Simulation summary

Q: What does HSE06+D3 give for C4H6N4O3S2 (space group P-1, #2) (at 1 GPa)?
A: The CBM effective mass is 2.59 mₑ.

Task: estimate the r²SCAN result for Hf3Ni3As4 (space group I-43d, #220).
Answer: CBM effective mass 0.61 mₑ

Q: What does r2SCAN+rVV10, without spin-orbit coupling, over all directions give for β-silver vanadium trioxide (space group Cm, #8)?
A: The CBM effective mass is 3.84 mₑ.

Q: What does r2SCAN+rVV10 give for Fr3AuCl2 (space group Immm, #71)?
A: The CBM effective mass is 0.68 mₑ.

Task: estimate the r2SCAN+rVV10 result for Rb3Tl3PuBr8 (space group R-3m, #166).
Answer: CBM effective mass 0.62 mₑ

Task: estimate the LDA result for Hf4Au4InGa3 (space group P-43m, #215).
Answer: CBM effective mass 0.35 mₑ

Task: estimate the GLLB-SC result for SiTeS (space group I212121, #24).
Answer: CBM effective mass 0.55 mₑ

Task: estimate the rev-vdW-DF2 result for LiNCO (space group R-3, #148) (remark: doubtful).
Answer: CBM effective mass 3.79 mₑ

Q: What does HSE06+D3(BJ) give for YAt3 (space group Cmcm, #63)?
A: The CBM effective mass is 0.51 mₑ.

Q: What does r²SCAN give for Cm3SbO7 (space group Cmcm, #63)?
A: The CBM effective mass is 0.45 mₑ.

Q: What does r2SCAN+rVV10 give for molybdenum(IV) selenide (space group P-6m2, #187)?
A: The CBM effective mass is 0.75 mₑ.
Experimentally, MoSe2 (1H monolayer, P63/mmc) has an electron mass of 0.8 m_e (monolayer, temperature dependence of Shubnikov-de Haas oscillation amplitude).

Task: estimate the PBEsol result for Mg2TaN3 (space group C2/c) (-0.75% uniaxial strain along [010]).
Answer: CBM effective mass 0.57 mₑ

Q: What does r2SCAN+rVV10 give for BaEr2Se4 (space group Pnma)?
A: The CBM effective mass is 0.46 mₑ.

Task: estimate the r2SCAN+U result for BaLa2NiO5 (space group Immm).
Answer: CBM effective mass 0.94 mₑ

Task: estimate the r2SCAN+rVV10 result for C8H8N8O7 (space group P-1, #2).
Answer: CBM effective mass 27.00 mₑ

Task: estimate the r2SCAN+rVV10 result for YAuTe2 (space group Cm, #8).
Answer: CBM effective mass 0.65 mₑ

Q: What does HSE06 give for Ba2SrMgS4 (space group P2/m)?
A: The CBM effective mass is 0.45 mₑ.

Q: What does r2SCAN+U+rVV10 give for SnVCl6 (space group P-31c)?
A: The CBM effective mass is 1.10 mₑ.

Q: What does HSE06 give for Ag2CdGeS2Se2 (space group Fmm2, #42)?
A: The CBM effective mass is 0.14 mₑ.

Q: What does r²SCAN give for Y3RuO7 (space group C2221)?
A: The CBM effective mass is 1.40 mₑ.

Task: estimate the r²SCAN result for La3Tc2O10 (space group C2/m, #12).
Answer: CBM effective mass 3.80 mₑ

Task: estimate the r2SCAN+rVV10 result for In4SnSe7 (space group Pc).
Answer: CBM effective mass 0.31 mₑ

Task: estimate the r²SCAN result for Dy3CuSiSe7 (space group P63, #173).
Answer: CBM effective mass 0.74 mₑ

Q: What does rev-vdW-DF2 give for ScSeCl7 (space group P1) (remark: doubtful)?
A: The CBM effective mass is 3.52 mₑ.